Simulation summary

A15 Zr3Au by PBEsol + spin-orbit coupling -> intraband plasma frequency Ωp 3.8 eV, Fermi velocity vF (rms) 0.32 ×10⁶ m/s, logarithmic average phonon frequency ω_log 15 meV, root-mean-square phonon energy ħω_2 weighted by electron–phonon coupling 16 meV, Eliashberg function moment 2∫ω α²F(ω) dω 170 meV², phonon energy ħω where cumulative λ(ω) reaches λ/2 15 meV
NiAs-type PtBi (space group P63/mmc) by r2SCAN -> intraband plasma frequency Ωp 7.2 eV, Fermi velocity vF (rms) 1.02 ×10⁶ m/s, DOS at EF summed over both spin channels 0.44 per eV per atom, dimensionless electron–phonon coupling (EPC) strength λ 0.52, λtr 0.51, median phonon energy weighted by α_tr²F(ω)/ω 7.8 meV; vs experiment: electron–phonon coupling constant 0.526 (by McMillan's formula from the critical temperature, on a single crystal)
ordered Hf0.5Ti0.5N (space group P4/mmm) by PBEsol + spin-orbit coupling -> intraband plasma frequency Ωp 7.9 eV, Fermi velocity vF (rms) 0.80 ×10⁶ m/s, logarithmic average phonon frequency ω_log 26 meV, root-mean-square phonon energy ħω_2 weighted by electron–phonon coupling 35 meV, Eliashberg function moment 2∫ω α²F(ω) dω 1100 meV², phonon energy ħω where cumulative λ(ω) reaches λ/2 22 meV
Ti6O (space group P-31c) by r2SCAN -> intraband plasma frequency Ωp 2.2 eV, Fermi velocity vF (rms) 0.22 ×10⁶ m/s, logarithmic average phonon frequency ω_log 16 meV, root-mean-square phonon energy ħω_2 weighted by electron–phonon coupling 22 meV, Eliashberg function moment 2∫ω α²F(ω) dω 240 meV², phonon energy ħω where cumulative λ(ω) reaches λ/2 18 meV
HfZr2N (space group Cmc2_1) by r2SCAN -> intraband plasma frequency Ωp 2.5 eV, Fermi velocity vF (rms) 0.27 ×10⁶ m/s, logarithmic average phonon frequency ω_log 20 meV, root-mean-square phonon energy ħω_2 weighted by electron–phonon coupling 27 meV, Eliashberg function moment 2∫ω α²F(ω) dω 230 meV², phonon energy ħω where cumulative λ(ω) reaches λ/2 20 meV
Sr4GaSi3 (space group Pmm2) by r2SCAN -> intraband plasma frequency Ωp 2.2 eV, Fermi velocity vF (rms) 0.47 ×10⁶ m/s, logarithmic average phonon frequency ω_log 15 meV, root-mean-square phonon energy ħω_2 weighted by electron–phonon coupling 19 meV, Eliashberg function moment 2∫ω α²F(ω) dω 72 meV², phonon energy ħω where cumulative λ(ω) reaches λ/2 14 meV
ordered Ba0.5Ca0.5Ag2 (space group P6/mmm) by r2SCAN -> ħω_p,a 4.8 eV, plasma frequency ωp along c 3.1 eV
Al5Ge (space group Cmmm) by r2SCAN -> intraband plasma frequency Ωp 10.9 eV, Fermi velocity vF (rms) 1.41 ×10⁶ m/s, DOS at EF summed over both spin channels 0.37 per eV per atom, dimensionless electron–phonon coupling (EPC) strength λ 0.70, λtr 0.63, median phonon energy weighted by α_tr²F(ω)/ω 15 meV